Computed values

At the DFT (r2SCAN) level, COZr2 (space group #15) shows a magnetic moment of 0.00 μ_B/atom.

According to DFT (r2SCAN), ordered In0.5Ga0.5BO3 (space group #148) has a computed bandgap energy of 4.24 eV.

According to DFT (PBEsol), Mn2Sb2Sr (space group #139) (at 0.5 GPa) has a lowest Γ-point phonon frequency excluding acoustic modes (imaginary reported as negative) of 63.69 cm⁻¹.

According to DFT (r2SCAN), SrVHTeO6 (space group P21/c) (at 300 K) has a median free path ℓ of the phonons that carry heat of 13 nm, a median group speed of heat-conducting phonon modes of 2.2 km/s and a median lifetime of heat-carrying phonons of 6.0 ps.

According to DFT (r2SCAN), CoRh5V6 (space group #71) has a ⟨q_Bader⟩(V) of 1.02 e, a ⟨q_Bader⟩(Co) of -0.60 e and a ⟨q_Bader⟩(Rh) of -1.10 e.

According to DFT (r2SCAN), LiN2V (space group #33) has a dNN(V–N) of 1.79 Å and a dNN(Li–N) of 2.08 Å.

According to DD-RSH-CAM, a Fe interstitial in w-AlN has a (3+/2+) CTL above the VBM of 0.57 eV, a (3+/2+) CTL below the CBM of 5.90 eV, a (+/0) CTL above the VBM of 5.55 eV and a (+/0) CTL below the CBM of 0.92 eV.

According to DFT (PBEsol), CrHf5N6 (space group #12) (remark: not the ground state) has a magnetic moment of 0.20 μ_B/atom.

At the DFT (r2SCAN) level, NiSi3Sr (space group #107) shows a magnetic moment of 0.00 μ_B/atom.

According to DFT (r2SCAN), PN2H (space group P2/c) has a H rms displacement from equilibrium along a, ⟨u_a²⟩^(1/2), at 298 K of 0.106 Å, a H rms displacement from equilibrium along b, ⟨u_b²⟩^(1/2), at 298 K of 0.203 Å and a u_rms,∥c(H, 298 K) of 0.230 Å.

According to r2SCAN+rVV10, Ba3O6Y2 (space group #139) has a K0 of 94 GPa.

At the hybrid DFT (HSE06) level, InPS3Zn3 (space group #160) shows a computed bandgap energy of 2.38 eV.

According to DFT (r2SCAN), LaNiAl3 (space group Pnma) has an elastic tensor component C44 of 78.7 GPa, an elastic tensor component C55 of 52.4 GPa and an elastic tensor component C66 of 42.0 GPa.

At the DFT (r2SCAN) level, a (100)-oriented surface of Mn3Si (space group #139) shows a surface energy per unit area of 2.10 J m⁻².

According to DFT (r2SCAN), ScCoNi2C (space group P4/mmm) has a dNN(Co–C) of 1.91 Å, a dNN(Ni–C) of 1.93 Å and a dNN(Sc–Ni) of 2.71 Å.

According to DFT (r2SCAN), B2BaO4 (space group #167) has a G of 15.9 GPa, a Young modulus of 42.9 GPa, a ν of 0.35, a crystal density of 3.72 g/cc, an inverse volume compressibility of 37.6 GPa and a universal elastic anisotropy index of 5.3. Measurements on B2BaO4 (β, R3) find a Young's modulus of 30 GPa. Measurements on B2BaO4 (phase not stated) find a shear modulus of 11 GPa, a Poisson's ratio of 0.41 and a bulk modulus of 60.6 GPa. Measurements on B2BaO4 (β, R3c) find a density of 3.85 g/cm³ (298 K).

According to r2SCAN+rVV10, C4H10N16O8 (space group #2) has a splitting of the top two valence bands of 0.41 eV.

At the r2SCAN shifted to the HSE06 gap level, GeO6RuSr (space group #163) shows a computed optical absorption onset relative to Eg of 0.02 eV, a photon energy at which the direct absorption coefficient reaches 10 μm⁻¹ of 1.85 eV, a direct optical absorption coefficient α at λ = 589 nm of 8.6 per μm and a photovoltaic efficiency limit of a 0.5 μm film from direct optical transitions of 27.9 %.

According to hybrid DFT (HSE06), ordered In0.8Ga0.2N (space group #87) (+0.8% uniaxial strain along [100]) has a computed minimum direct energy gap of 2.116 eV, a ΔE vs. the undeformed cell of 0.506 meV/atom and a uniaxial stress (+ tensile, − compressive) of 1.863 GPa. Experimentally, In0.8Ga0.2N (alloy, P63mc) has a band gap of 0.98 eV (film, 10 K, photoluminescence).

At the hybrid DFT (HSE06) level, Nb on Hf's site next to Sn on Hf's site in monoclinic HfO2 (space group P21/c) shows a net magnetic moment of the defect with charge +1 of 0 Bohr magnetons, a net magnetic moment of the defect with charge 0 of 1 Bohr magnetons, a net magnetic moment of the defect with charge -2 of 1 Bohr magnetons and a net magnetic moment of the defect with charge -3 of 2 Bohr magnetons.

At the DFT (r2SCAN) level, GeHf2 (space group #140) (-3% biaxial strain in the (001) plane) shows a lowest Γ-point phonon frequency excluding acoustic modes (imaginary reported as negative) of 95.74 cm⁻¹.

At the r2SCAN+rVV10 level, Be replacing Ni in L12 Ni3Si (1 in 24) shows an electronic DOS in a window of about ±0.4 eV centered on the Fermi energy of 0.444 states/eV per atom.

According to DFT (r2SCAN), Ca5Ni4 (space group #12) has a closest Ni–Ni contact distance of 2.27 Å and a dNN(Ca–Ni) of 2.83 Å.

At the DFT (r2SCAN) level, PaPd6Tl (space group P4/mmm) shows an average atomic basin volume of protactinium from Bader analysis of 17.4 Å3, an average atomic basin volume of palladium from Bader analysis of 16.8 Å3 and an average atomic basin volume of thallium from Bader analysis of 18.4 Å3.

At the DFT (r2SCAN) level, Ti5Pd4In (space group Pmmm) (remark: metallic, and in good metals electrons carry most of the heat) shows a B/G ratio of 2.65, a P-wave velocity VP of 5.23 km/s, a transverse sound velocity of 2.62 km/s, a mean sound velocity vm of 2.94 km/s, a Debye temperature of 346 K and a minimum lattice thermal conductivity of 0.91 W m⁻¹ K⁻¹.

According to r2SCAN+rVV10, BrGdH (space group #160) has a computed bandgap energy of 0.00 eV.

At the DFT (r2SCAN) level, Mg32WPt16Sn15 (space group Fmm2) shows a volume of 19.4 Å³/atom.

According to DFT (r2SCAN), ordered Hf0.5Zr0.5V2 (space group #22) has a Fermi-level DOS including spin-orbit effects of 1.10 per eV per atom and a cohesive energy per atom with spin-orbit coupling (SOC) of 4.98 eV/atom.

At the hybrid DFT (HSE06) level, PSiZn (space group #12) shows a computed direct band gap of 0.84 eV, a computed energy gap including spin-orbit interaction of 0.37 eV and a computed spin-orbit-corrected direct band-gap energy of 0.83 eV.

According to DFT (r2SCAN), Ca2Cu3Ga4Al (space group P-4m2) has a position of the reflectivity dip of 410 nm and a reflectance at the dip of 43 %.

According to DFT (r2SCAN), PtRhSr2Zn6 (space group #225) has a crystal density of 6.47 g/cc.

At the DFT (r2SCAN) level, SrScSn (space group Pnma) shows a Sc-projected spin moment magnitude from a calculation with spin-orbit coupling of 0.54 Bohr magnetons and a total spin magnetization with SOC of 1.00 μB per formula unit.